DFT results

* Na10O3Cl4 (space group I4/mmm): r2SCAN meta-GGA energy above hull 11 meV/atom, cohesive energy 3.13 eV/atom, density 2.21 g/cm³
* BaRbAs (space group Pnma): r²SCAN+rVV10 energy above hull 0.0 meV/atom, cohesive energy 3.03 eV/atom, density 4.32 g/cm³
* Ge2HgS2Te (space group P-3m1), at 1.5 GPa: AM05 volume 21 Å³/atom
* YO(OH) (space group P21/m), neutral H vacancy, H-rich: r2SCAN meta-GGA unrelaxed formation energy 2.88 eV, change of net moment 1 μB
* Au6Ag (space group P4/mmm): r2SCAN meta-GGA mean Bader basin volume (Ag) 15.0 Å³, mean Bader basin volume (Au) 19.4 Å³
* La2CaI6 (space group C2/m): r²SCAN+rVV10 quadrupole coupling size (La) 11.1 MHz, highest NQR line (La) 2.17 MHz
* LaPS (space group Pnma), (001) surface plane: r2SCAN meta-GGA surface ionization energy 5.1 eV
* Ga6Ni4Y (space group P-6m2): r2SCAN meta-GGA permittivity at 633 nm (ε1) -6.7, permittivity at 633 nm (ε2) 20
* ordered CdGe0.5Si0.5P2 (space group I-4), As incorporated on the Si sublattice (As_Si): DD-RSH-CAM transition level above valence band (+1/0) 1.53 eV, transition level below conduction band (+1/0) 0.56 eV, transition level above valence band (0/-1) 1.68 eV, transition level below conduction band (0/-1) 0.41 eV
* RhCaRbCl6 (space group P312): r²SCAN+rVV10 electron density of states mass 12 m_e, effective density of conduction states at 300 K 1.1e+21 per cm³, distance to the next conduction band 0.02 eV, hole mass 12 m_e, hole density of states mass 19 m_e, effective density of valence states at 300 K 2e+21 per cm³
* InTi2Sb3 (space group P-4m2): r2SCAN meta-GGA log moment slope with log volume 4.51, hydrostatic bulk modulus 86.5 GPa
* Ra2TeSe2 (space group I4/mmm): r²SCAN+rVV10 hole mass (in the ab plane) 0.68 m_e, hole mass (along c) 1.6 m_e
* Sn2GaAu6 (space group C2/m): r2SCAN meta-GGA resistivity times mean free path along worst axis 20.9 ×10⁻¹⁶ Ω m²
* YLaO2Se (space group P2_1/m), positive charge carriers (holes): HSE06 + SOC highest power factor over relaxation time (300 K) 8.6 ×10¹⁰ W/(m K² s), highest power factor over relaxation time (600 K) 21 ×10¹⁰ W/(m K² s), highest power factor over relaxation time (900 K) 31 ×10¹⁰ W/(m K² s)
* La8SiBi5 (space group I-4): r²SCAN+rVV10 magnetic moment 0.3 μB/atom
* Nb4Gd3O3 (space group Pm): r2SCAN meta-GGA theoretical band gap 0.0 eV
* Cu2MgSiTe3S (space group Cm), Te vacancy, site 2a at 0.63 0 0.2: r²SCAN+rVV10 with HSE06 band edges (remark: further charges may be stable) emission width at 300 K (electron capture at charge +2) 0.40 eV
* BaGe2O5 (space group Cmce), C incorporated on the O sublattice (C_O), site 8f at 0 0.17 0.4: r²SCAN with HSE06 band edges transition level above valence band (+4/+2) 2.15 eV, transition level below conduction band (+4/+2) 1.75 eV
* Ba3Te2Se (space group P-3m1): HSE06 hybrid DFT theoretical band gap 2.3 eV
* Nb2C (space group P-3m1): phonons alone in r²SCAN, at 300 K mean free path of electrons at 300 K in r2SCAN 13.0 nm
* FeGe2 (space group I4/mcm): r2SCAN meta-GGA vibrational free energy (50 K) 32 meV/atom, vibrational free energy (100 K) 29 meV/atom, vibrational free energy (200 K) 12 meV/atom, vibrational free energy (298 K) -15 meV/atom, vibrational free energy (600 K) -143 meV/atom, vibrational free energy (1000 K) -371 meV/atom
* Pd4LaGe (space group Cmmm): r2SCAN meta-GGA interband ε2 (3 eV) 11, interband ε2 (5 eV) 6.6
* Bi3PdSr (space group Pmn2_1): r²SCAN+rVV10 states at the Fermi level 0.46 per eV per atom
* Sm2OSeF2 (space group P6_3/m), at 300 K: r2SCAN meta-GGA frequency below which heat is carried in 100 nm grains (50%) 69 cm-1, frequency below which heat is carried in 100 nm grains (90%) 144 cm-1
* BaMnGaF7 (space group C2/c): r²SCAN+U (remark: without LO-TO splitting) highest zone-center phonon 549 cm-1
* Cu5Au6Zn (space group P2/m): r2SCAN meta-GGA nearest neighbours (Cu–Au) 2.69 Å, nearest neighbours (Au–Zn) 2.70 Å
* Li3PSe4 (space group P-43m): r²SCAN+rVV10 bulk over shear modulus 2.22, longitudinal sound speed 2.47 km/s, transverse sound speed 1.31 km/s, mean sound speed 1.47 km/s, Debye temperature 141 K, minimum lattice thermal conductivity 0.30 W/(m K)
* NASICON-type CaZr4P6O24: r2SCAN meta-GGA (remark: without LO-TO splitting) highest zone-center phonon 1236 cm-1
* Nb3Au2 (space group I4/mmm): PET-OMAD-S (machine-learned potential) volume 17 Å³/atom [experimental value: volume 17.34 Å³/atom (diffraction)]
* IrCoRu2Mo2Si6 (space group Fmm2), +2.4% shear strain between [010] and [001]: PET-OMAD-S (machine-learned potential) energy relative to the unstrained cell 1.249 meV/atom, shear stress 1.141 GPa
* BiSrO3 (space group P2_1/c), neutral vacant O site (Va_O), site 4e at 0.23 0.69 0.45, O-rich: r2SCAN meta-GGA formation energy 1.8 eV
* FePa(PO4)2 (space group P-1): r²SCAN+U energy above hull 72 meV/atom, density 5.19 g/cm³, formation energy with spin-orbit coupling -2.705 eV/atom